Calculations on PdPtSi in P-62m with r2SCAN meta-GGA yield a modulus of rigidity of 55.2 GPa, a modulus of elasticity of 152 GPa, a negative ratio of transverse to axial strain of 0.38, a density of 12.7 g/cm3, a bulk modulus B of 208 GPa and a universal elastic anisotropy index of 1.2.

Calculations on In3AsS2 in Immm with r2SCAN meta-GGA yield a modulus of rigidity of 32.1 GPa, a modulus of elasticity of 83.0 GPa, a negative ratio of transverse to axial strain of 0.29, a density of 5.96 g/cm3, a bulk modulus B of 66.3 GPa and a universal elastic anisotropy index of 0.15.

Calculations on In₂S₃ in R-3c, No. 167 with r2SCAN meta-GGA yield a modulus of rigidity of 27.6 GPa, a modulus of elasticity of 74.5 GPa, a negative ratio of transverse to axial strain of 0.35, a density of 4.85 g/cm3, a bulk modulus B of 82.6 GPa and a universal elastic anisotropy index of 0.23. As measured, In2S3 (I41/amd) has a bulk modulus of 63 GPa (powder, high-pressure X-ray diffraction). As measured, In2S3 (β, I41/amd) has a density of 4.63 g/cm³ (300 K).

With r2SCAN meta-GGA, we obtain for AlCr₂B₂ MAB phase a modulus of rigidity of 183 GPa and a modulus of elasticity of 423 GPa.